## Sn2MgSr (space group Pnma, #62)
HSE06 results
calculated electronic band gap: 0.0 eV

## CuPd6Mg3 (space group P21/m, #11)
r²SCAN results
Pd 4d orbital occupancy per atom: 9.6
occupied Pd 4d band center relative to the Fermi level: -2.76 eV
Cu 3d orbital occupancy per atom: 9.8
occupied Cu 3d band center relative to the Fermi level: -2.11 eV

## RhBiO3 (space group R3c, #161)
r²SCAN results
EFG tensor eigenvalue Vzz for O: 7.80 ×10²¹ V/m²
η of the EFG at O: 0.16
magnitude of CQ(O): 4.83 MHz
maximum oxygen nuclear quadrupole resonance (NQR) frequency: 1.44 MHz

## CuMnP2O8 (space group P21/m, #11)
r2SCAN+U results
first moment of the normalized phonon density of states: 484 cm⁻¹
Debye temperature θD from the average phonon frequency: 928 K
max. phononic bandgap width: 214 cm⁻¹
zero-point energy: 89.9 meV per atom
isochoric specific heat capacity (298 K): 0.634 kJ/(kg K)

## Cu3PSe4 (copper selenophosphate) (space group Pmn21, #31)
evGW0@r2SCAN results
calculated widest gap in the density of states around EF: 0.467 eV
calculated HOMO-LUMO gap: 0.467 eV
measured: band gap = 1.35 eV (optical band gap)

## Pd3P/4H-SiC(0001)
r2SCAN with HSE06 band edges results
remark: this method failed its lab check
n-type barrier height: 1.47 eV
p-type barrier height: 1.67 eV

## Co3Mo (space group I4/mmm, #139)
EAM (force field) results
mean atomic volume: 12 Å³/atom
measured: Co3Mo (P63/mmc): volume = 11.69 Å³/atom (diffraction)

## AgCoSc2C (space group P4/mmm, #123)
r²SCAN results
maximum ρλ over the transport axes: 24.2 ×10⁻¹⁶ Ω m²